SnAuNi2 (Amm2, #38) by r2SCAN → volume per atom 14.8 Å³/atom
NaSrYCl6 (P-31c) by r²SCAN+rVV10 → volume per atom 28.4 Å³/atom
RuCrP (Pnma, #62), +1.6% biaxial strain in the (001) plane by r2SCAN → volume per atom 13.7 Å³/atom
InTi4N2Se (Amm2, #38) by PET-OMAD-S (machine-learned potential) → volume per atom 13.4 Å³/atom
GeSi7 (P-43m, #215) by r2SCAN → volume per atom 20.4 Å³/atom
Ti2Mn6Ca8O23 (Pmm2, #25) by r²SCAN+U → volume per atom 11.1 Å³/atom
SnTiSi (Fdd2, #43) by r2SCAN → volume per atom 17.5 Å³/atom
Ti3N4 (P-3m1) by r2SCAN → volume per atom 9.5 Å³/atom
half-Heusler IrZrSb by LDA → volume per atom 20.2 Å³/atom
In2BP3 (I-4m2), -3.6% biaxial strain in the (001) plane by rev-vdW-DF2 → volume per atom 19.9 Å³/atom
Au4LaSr (Cmmm, #65) by PBEsol → volume per atom 24.1 Å³/atom
Zn2Ca7SrBa2 (I4mm, #107) by PBEsol → volume per atom 38.0 Å³/atom
ZnNiCo2N (P4/mmm, #123) by r2SCAN → volume per atom 10.4 Å³/atom
WGe2 (I4/mmm, #139), +2.4% biaxial strain in the (110) plane by HSE12s → volume per atom 15.5 Å³/atom
Sr2P2S6 (P2_1/c, #14) by HSE06 → volume per atom 24.4 Å³/atom
Cd6S2Se3Te (Pm, #6), -1.6% uniaxial strain along [001] by PBEsol → volume per atom 27.8 Å³/atom
Ba4Te3Br2 (C2/m, #12) by r²SCAN+rVV10 → volume per atom 46.0 Å³/atom
C2F4 (P2_1/c, #14), at 4 GPa by PET-MAD-S 1.6+D3(BJ) (machine-learned potential) → volume per atom 10.1 Å³/atom
AuPd6Ta (P4/mmm, #123) by r2SCAN → volume per atom 15.4 Å³/atom
C7H10O5 (P2_1, #4), at 1.5 GPa by PET-OMAD-S+D3(BJ) (machine-learned potential) → volume per atom 7.8 Å³/atom; vs measured: C7H10O5 (P21) at ambient pressure: volume 9.03 Å³/atom (100 K, diffraction)
CoCrV4 (P4/mmm, #123) by r2SCAN → volume per atom 12.6 Å³/atom
rruffite (Ca2Cu(AsO4)2·2H2O) by r2SCAN → volume per atom 10.7 Å³/atom
L12 FePd3 (Pm-3m) by EAM (force field) → volume per atom 14.0 Å³/atom
NbAsSe3 (Pnma) by r²SCAN+rVV10 → volume per atom 25.0 Å³/atom